Simulation summary

formula & space group & theory & result & experimental value \\
\hline
cementite (Fe3C) & Pnma & revTPSS & μ$_{spin}$(Fe) 1.94 Bohr magnetons & - \\
L12 Fe$_3$Pt & Pm-3m & optB86b-vdW & μ$_{spin}$(Fe) 2.71 Bohr magnetons; μ$_{spin}$(Pt) 0.40 Bohr magnetons & ordered moment = 2.7 μB (for Fe), ordered moment = 0.5 μB (ordered fcc, for Pt) \\